DFT results

crystal; symmetry; case; functional; remark; result; experimental value
tetragonal TaIrNi₂; P4/mmm; -; r2SCAN meta-GGA; -; ΔHf -0.47 eV atom⁻¹; -
tetragonal CsTlLi₂Br₄; I4̄2m; -; r2SCAN meta-GGA; -; average volume per atom 33.9 Å^3/atom; -
hexagonal SrHfSi₃O₉; P6̄c2; -; r2SCAN meta-GGA; -; ΔHf -3.29 eV atom⁻¹; -
tetragonal AgGa₂AsSe₂; I4̄m2; -; HSE06 + spin-orbit coupling; -; "thermopower S (undoped, a direction, 600 K) -526 μV/K; thermopower S (undoped, a direction, 900 K) -350 μV/K; intrinsic c-axis thermopower at 600 K -512 μV/K; intrinsic c-axis thermopower at 900 K -370 μV/K"; -
monoclinic Ta₅Ru₆In; P2/m; -; r2SCAN meta-GGA; -; "volume-normalized absorption cross section of a small nanosphere in water (400–700 nm) 7.6 μm²/μm³; volume-normalized absorption cross section of a small nanosphere in water (700–1350 nm) 4.3 μm²/μm³"; -
hexagonal TiCrAs(112̄2) surface; P6̄2m; -; r2SCAN meta-GGA; -; specific surface energy 1.62 J m-2; -
tetragonal NaSr₂Se; P4/nmm; -; r2SCAN meta-GGA; -; average volume per atom 39.4 Å^3/atom; -
orthorhombic RbLiUTe₃; Cmcm; -; r2SCAN+rVV10; -; CBM effective mass 5.30 m0; -
cubic SiAs₄Se₈; F4̄3m; -; HSE06 + spin-orbit coupling; -; "Seebeck coefficient at zero doping and 600 K with 1/τ(E) ∝ DOS(E) -763 μV/K; Seebeck coefficient at zero doping and 900 K with 1/τ(E) ∝ DOS(E) -525 μV/K"; -
rhombohedral ordered Mg₀.₈Zn₀.₂Se; R3m; point defect N(Se), Wyck. 3a, frac. coords. 0 0 0.75; r2SCAN+rVV10 with HSE06 band edges; further charges may be stable; "unpaired electron number in the q = 0 state 1; unpaired electron number in the q = -1 state 0.00"; -
CsHSi2O5; Pnma; (011) surface, ending in half a plane of H over O; r2SCAN meta-GGA; -; specific surface energy 0.34 J m-2; -
tetragonal Zn₂SiTe₄; I4̄2m; -; r2SCAN + spin-orbit coupling; -; Seebeck coefficient at zero doping and 900 K with 1/τ(E) ∝ DOS(E) -418 μV/K; -
Ca2Rh3Sb; R-3m; -; PET-OMAD-S (machine-learned potential); -; lowest Γ-point phonon frequency excluding acoustic modes (imaginary reported as negative) 82.24 cm-1; -
hexagonal PtPd; P6̄m2; -; TM; -; theoretical energy gap 0.00 eV; -
Ti2ZnGa5; Cmmm; -; r2SCAN meta-GGA; -; lowest Γ-point phonon frequency excluding acoustic modes (imaginary reported as negative) 68.04 cm-1; -
RuCuF6; P-31c; on the lattice of RuAgF6; HSE06 hybrid DFT; -; magnetic moment 0.38 Bohr magnetons per atom; -
monoclinic ordered PtS₀.₅SeTe₀.₅; Pm; point defect P(Te) (site 2 of 2), substitution level 1/4; r2SCAN meta-GGA; -; DOS near EF (about ±0.4 eV) 0.199 states/eV per atom; -
AgP2; P21/c; +1% biaxial strain in the (100) plane; r2SCAN meta-GGA; -; average volume per atom 19.2 Å^3/atom; unstrained AgP2 (P21/c): volume 18.76 Å³/atom (diffraction)
orthorhombic Hf₂MoN₃; Immm; -; DFT (PBEsol); without LO-TO splitting; maximum zone-center phonon frequency (no LO-TO splitting) 548 cm-1; -
YScIn2N4; C2/m; -; DFT (PBEsol); -; average volume per atom 12.6 Å^3/atom; -
AuZn/InP(100); -; -; r2SCAN with HSE06 band edges; this method failed its lab check; "n-type Schottky barrier 0.56 eV; p-type Schottky barrier 0.78 eV"; -
orthorhombic BaScAuTe₃; Cmcm; -0.8% biaxial strain parallel to (001); r2SCAN meta-GGA; -; average volume per atom 30.3 Å^3/atom; -
rutile TiO₂; P4₂/mnm; point defect Mg(Ti); r2SCAN with HSE06 band edges; further charges may be stable; (-2/0) thermodynamic transition level below the conduction band edge 3.20 eV; -
cubic Y2O3; Ia-3; Zn on Y's site; HSE06 hybrid DFT; some electrons of Zn_Y(-3) may be the host's own; "(-3/-1) thermodynamic transition level above the valence band edge 5.34 eV; (-3/-1) thermodynamic transition level below the conduction band edge 0.32 eV"; -